First-principles data

r2SCAN+rVV10 gives sodium orthophosphate (Na3PO4) (Pmn21, #31) a net magnetic moment μ of 0.00 μB/atom. PBE+D3(BJ) predicts that CdCl2-type cadmium dibromide (+3% [11-20] uniaxial strain) has an energy difference ΔE with respect to the unstrained lattice of 2.683 meV/atom and a uniaxial stress σ (positive in tension) of 1.034 GPa. PBEsol, harmonic predicts that hexagonal lithium zinc antimonide (element: Sb) has a minimum PBEsol ω_opt at Γ (< 0 if imaginary) of 63 cm⁻¹, a PBEsol wavenumber of the highest mode at q = 0 with no LO-TO correction of 262 cm⁻¹, a PBEsol-calculated frequency of the lowest-lying cell-doubling phonon (negative for an unstable mode) of 20 cm⁻¹, a GGA-PBEsol frequency of the leading phonon instability (negative, 0 if absent) of 0 cm⁻¹, a highest phonon frequency calculated with PBEsol of 282 cm⁻¹ and a ⟨ωph⟩ from PBEsol of 153 cm⁻¹. PBE gives CsCl-type CoHf a largest local moment of 1.06 Bohr magnetons, a magnetisation μ0M of 0.34 T, an absolute spin polarisation at the Fermi level of 29 % and an E(lowest non-FM order) − E(FM) of 27.3 meV per magnetic atom. r2SCAN+rVV10 predicts that Na3Ag3P2 (R-3m) has a ΔHf of -0.28 eV per atom. r²SCAN gives Al4W (Cm, #8) a ΔHf of -0.15 eV per atom. LDA predicts that bcc metallic lithium (under biaxial strain of +1.6% in the (001) plane, other dimensions fixed) has a product of resistivity and electron mean free path in the ab plane of 9.155 10⁻¹⁶ Ω m², a ρλ figure of merit for c-axis transport of 9.149 10⁻¹⁶ Ω m², an energy difference ΔE with respect to the unstrained lattice of 0.913 meV/atom and a mean biaxial stress (tension positive) of 0.451 GPa. a relaxation time of 10 fs in r2SCAN with spin-orbit coupling gives SnAlTe (R-3m, #166) (temperature: 600, doping: 20) a doping-optimized n-type power factor at 600 K for a 10 fs scattering time of 38.1 μW/(cm K²). When CuY (Pm-3m) is measured, the formation enthalpy is -39 kJ/mol. the RPA on formation and cohesion (on PBEsol's orbitals) predicts that B2 CuY has a RPA-calculated E_form of -0.27 eV per atom and a RPA cohesive energy of 3.89 eV per atom. Experiment gives ZnS (F-43m) a highest zone-centre phonon of 277 cm⁻¹ (Raman scattering at room temperature). PBEsol gives hexagonal zinc(II) sulfide (starting from the wurtzite structure) (remark: without LO-TO splitting) a highest optical phonon frequency at Γ of 337 cm⁻¹. r²SCAN predicts that Pa2Ru2Sn (Cmmm) has a net magnetic moment μ of 0.00 μB/atom. r2SCAN+rVV10 gives half-Heusler BiPdSc a ρ_calc of 8.95 g/cc, an E_hull (compound itself excluded from the hull) of -141 meV/atom and an atomization energy per atom of 4.65 eV per atom. When InPS4 (I-4) is measured, the C11 is 43.68 GPa (Brillouin scattering), the C12 is 9.02 GPa (Brillouin scattering), the C13 is 23.8 GPa (Brillouin scattering) and the C33 is 40.7 GPa (Brillouin scattering). PET-OMat-S+D3(BJ) (machine-learned potential) gives InPS4 (I-4, #82) a GH of 11.98 GPa, a Young's modulus (Voigt–Reuss–Hill average) of 30.58 GPa, a single-crystal elastic constant C11 of 36.34 GPa, a single-crystal elastic constant C12 of 7.51 GPa, a single-crystal elastic constant C13 of 23.05 GPa and a single-crystal elastic constant C33 of 34.94 GPa. r²SCAN predicts that Ho2O2CN2 (P-3m1, #164) has a max. principal κL (300 K, BTE, r2SCAN) of 10.68 W m-1 K-1, a r2SCAN BTE mean free path Λ50 at 50% thermal conductivity accumulation at room temperature of 28.4 nm, an isotopically pure average lattice thermal conductivity at room temperature (r2SCAN, BTE) of 9.03 W m-1 K-1 and a τ_4ph⁻¹/τ_tot⁻¹ for heat-carrying modes (r2SCAN-BTE, T = 300 K) of 13 %. HSE06@PBE predicts that CaSrZr2O6 (P4/mmm) has a theoretical bandgap of 5.25 eV. rev-vdW-DF2 predicts that PdCaBr6 (R-3, #148) has a ρ_calc of 4.62 g/cc. r²SCAN gives VMoN2 (P63/mmc) a ΔHf of -0.91 eV per atom. r²SCAN gives AgLi2Ge2 (I41/amd, #141) a ΔHf of -0.24 eV per atom. r2SCAN+rVV10 predicts that Rb2MgNiBr6 (P-3m1) has a largest local moment of 1.49 Bohr magnetons, a magnetisation μ0M of 0.00 T and an E(lowest non-FM order) − E(FM) of -116 meV per magnetic atom. When Pb2BO3F (P63/m) is measured, the volume is 15.75 Å³/atom (296 K, diffraction). r²SCAN gives Pb2BO3F (P1, #1) a volume per atom of 15.7 Å3/atom. PBEsol+DMFT at 600 K with a fixed double counting, paramagnetic predicts that CoNiSe2 (P-3m1, #164) (double counting: fixed, kelvin: 600) has a DMFT bandgap Eg in the PM phase of 0.0 eV, a correlation-induced mass enhancement calculated with DMFT of 2.0, a Sommerfeld coefficient γ per formula unit from DMFT of 18.4 mJ/(mol K²), a maximum persistent local magnetic moment along one axis in the paramagnetic state (DMFT) of 0.7 Bohr magnetons and a largest instantaneous local magnetic moment along one axis from DMFT of 1.60 Bohr magnetons. HSE06 gives PbCs2F6 (P-3m1, #164) a net magnetic moment μ of 0.00 μB/atom. r2SCAN+rVV10 gives Tl4BaSnTe4 (P2/m) a ρ_calc of 7.37 g/cc, an E_hull (compound itself excluded from the hull) of 35 meV/atom and an atomization energy per atom of 3.17 eV per atom. PET-MAD, harmonic (on a structure that the potential relaxed and DFT didn't) gives Ti2InC (P63/mmc) (element: In) a wavenumber of the lowest-lying q = 0 optical phonon computed with an ML potential (negative for an unstable mode) of 70 cm⁻¹, an ω_max(Γ) (MLIP, no LO-TO splitting) of 616 cm⁻¹, a lowest vibrational wavenumber among modes that double the unit cell (machine-learned force field, negative when imaginary) of 44 cm⁻¹, a wavenumber of the largest imaginary mode from a machine-learned force field (written as negative, 0 if absent) of 0 cm⁻¹, a phonon ω_max (MLIP) of 636 cm⁻¹ and a MLIP-predicted mean phonon wavenumber of 303 cm⁻¹.